Calculated properties

## K2 Pu1 Te4 Ti1 (space group P2/m)
HSE06 results
calculated band gap: 0.92 eV

## Sc2InAl3N6 (space group P-3m1), +1.6% biaxial strain in the (0001) plane
HSE06 results
calculated band gap: 2.41 eV

## Ir1 Si2 Ti2 (space group P4/mbm)
HSE06 results
calculated band gap: 0.00 eV

## Sr2ZrPt3Sb4 (space group P-4m2), +1.2% biaxial strain in the (001) plane
HSE12s+SOC results
calculated band gap: 0.00 eV

## Ir1 La1 Pd1 (space group Imma)
HSE06 results
calculated band gap: 0.00 eV

## LiCrN2 (space group Pna21)
r2SCAN results
calculated band gap: 0.00 eV

## Ga1 In1 Te2 Zr2 (space group P-4m2)
r2SCAN results
calculated band gap: 0.00 eV

## Pb2PaCl8 (space group C2/m)
HSE06 results
calculated band gap: 2.95 eV

## Al1 Ir1 S1 (space group Pmn21), on the lattice of IrGaS
mBJ results
calculated band gap: 0.82 eV

## K1 N2 Pa1 (space group R-3m)
HSE06 results
calculated band gap: 3.34 eV

## K2GeTeS2 (space group C2/m)
HSE06 results
calculated band gap: 2.17 eV

## C4H10CuN2O4 (space group C2/m)
HSE06 results
calculated band gap: 4.13 eV

## Ge0.104Sn0.896Se (space group Pnma), random alloy
HSE06 results
calculated band gap: 1.08 eV

## manganese gallium selenide (space group P-42m)
HSE06 results
calculated band gap: 1.84 eV
experiment: MnGa2Se4 (I-4): band gap = 2.5 eV (single crystal, 298 K, optical absorption edge)

## Mg1 S4 Sc1 Y1 (space group Imma)
HSE06 results
calculated band gap: 2.68 eV

## Bi1 In2 Mn1 Se6 (space group C2/c)
HSE06 results
calculated band gap: 0.00 eV